Hf₄Mo₃ (No. 166) was studied in GGA-PBEsol, where its bulk modulus equals 152 GPa.

NbFe₄Co (No. 216) was studied in r2SCAN meta-GGA, where its wavelength (dip in reflectance) equals 460 nm and its reflectance (dip in reflectance) equals 51 %.

Mn₂CoPd₉ (No. 123) was studied in EV93, where its density of states within about 0.4 eV of the Fermi level equals 0.914 states/eV per atom, its spin polarisation near the Fermi level equals -23.92 % and its largest spin moment on one atom equals 3.917 μB.

Within r2SCAN meta-GGA, double perovskite Ba₂DySbO₆ is found to have a formation energy of -2.96 eV/atom.

A Eu-for-In substitution (Eu_In) in In₃GaP₄ (No. 215) was studied in r2SCAN with HSE06 band edges, where its transition level above valence band (0/-1) equals 0.86 eV and its transition level below conduction band (0/-1) equals 0.71 eV.

Within GGA-PBEsol, C₄Si (No. 160) (under uniaxial strain of +2.4% in the [0001] direction, other dimensions fixed) is found to have a theoretical smallest direct gap of 2.717 eV.

Y2CoAl4Ge2 (I4/mmm) was studied in r2SCAN meta-GGA, where its quadrupole coupling size (Ge) equals 9.42 MHz and its highest NQR line (Ge) equals 1.57 MHz.

KEu(SO₄)₂ (No. 164) was studied in r2SCAN meta-GGA, where its magnetisation equals 0.35 T.

Within r2SCAN meta-GGA, Ba₂IrO₄ (No. 142) is found to have a site moments (Ir) of 0.45 μB. In the lab, Ba2IrO4 (I4/mmm) shows an ordered moment of 0.34 μB (for Ir, muon spin rotation).

Zr₄PtAu₃ (No. 8) was studied in r2SCAN meta-GGA, where its net magnetic moment equals 0.05 μB/atom.

MoFeCoPb (No. 216) (at the lattice parameters of CrFeCoPb) was studied in GGA-PBEsol, where its lowest optical phonon at the zone centre (negative if imaginary) equals 164.5 cm⁻¹.

Within r2SCAN meta-GGA, quaternary Heusler TiFeCoSn is found to have a sizes of spin moments (with spin-orbit coupling, Fe) of 1.78 μB and a sizes of spin moments (with spin-orbit coupling, Co) of 1.29 μB.

KLaGa₂I₆ (No. 146) was studied in r2SCAN+rVV10, where its field gradient Vzz (K) equals 0.37 ×10²¹ V/m², its field gradient's asymmetry (K) equals 0.00, its quadrupole coupling size (K) equals 0.536 MHz, its highest NQR line (K) equals 0.268 MHz, its field gradient Vzz (La) equals 0.20 ×10²¹ V/m² and its field gradient's asymmetry (La) equals 0.00.

Within r2SCAN meta-GGA, Ca3Pt9B2As (P-3m1) is found to have a unscreened plasma energy of free electrons of 3.46 eV, a least unscreened plasma energy over polarisations of 3.39 eV, a lowest plasmon of 12.53 eV, a plasmonic quality −ε1/ε2 at 633 nm of 0.14, a sunlight absorbed by an opaque piece of 41 % and a daylight through a 10 nm film of 22 %.

CuIn₅Se₈ (No. 5) was studied in r2SCAN+rVV10, where its bulk over shear modulus equals 2.00, its longitudinal sound speed equals 3.30 km/s, its transverse sound speed equals 1.81 km/s, its mean sound speed equals 2.02 km/s, its Debye temperature equals 199 K and its minimum lattice thermal conductivity equals 0.42 W/(m K).

Within r2SCAN meta-GGA, NiPtGa₆ (No. 12) is found to have an elastic constant (C44) of 14.1 GPa, an elastic constant (C55) of 39.0 GPa, an elastic constant (C66) of 29.2 GPa, an elastic constant (C15) of 44.4 GPa, an elastic constant (C25) of 1.1 GPa and an elastic constant (C35) of 17.7 GPa.

Within r2SCAN+rVV10, YSnSe (P4/nmm) is found to have an elastic constant (C11) of 134 GPa, an elastic constant (C12) of 64.2 GPa, an elastic constant (C13) of 33.2 GPa, an elastic constant (C33) of 133 GPa, an elastic constant (C44) of 27.2 GPa and an elastic constant (C66) of 76.1 GPa.

cubic indium mononitride was studied in r2SCAN meta-GGA, where its reflectance (450 nm) equals 20 %, its reflectance (550 nm) equals 20 %, its reflectance (633 nm) equals 21 % and its reflectance (650 nm) equals 21 %.

Within MS0, CuAuSn (No. 139) (+4.5% strain applied along the [110] axis) (remark: doubtful) is found to have an energy relative to the unstrained cell of 8.135 meV/atom.

Within r2SCAN+rVV10 with HSE06 band edges, ZrS2 on ZrSeS (remark: this method failed a lab check: barrier for holes) is found to have a hole barrier from the lower sheet into the upper of 0.742 eV.

Within r2SCAN+DMFT at 600 K, paramagnetic, Zr₆MnBi₂ (No. 189) (double counting: following, kelvin: 600) is found to have a paramagnet's gap by DMFT of 0.0 eV, a mass enhancement by DMFT of 1.30, an electronic heat capacity coefficient γ by DMFT, per formula unit of 32.9 mJ/(mol K²), a paramagnet's largest lasting local moment along one axis by DMFT of 0.90 μB and a largest instantaneous local moment along one axis by DMFT of 2.22 μB.

Within r2SCAN meta-GGA, Y₃CuSiSe₇ (No. 173) is found to have a field gradient Vzz (Si) of -0.67 ×10²¹ V/m² and a field gradient's asymmetry (Si) of 0.00.

Within revTPSS, HfTaIr₆ (No. 225) (remark: doubtful: it includes the strain energy of another functional's geometry) is found to have a formation energy of -0.76 eV/atom.

CeCr₂Al₂₀ (No. 227) was studied in r2SCAN meta-GGA, where its net magnetic moment equals 0.13 μB/atom.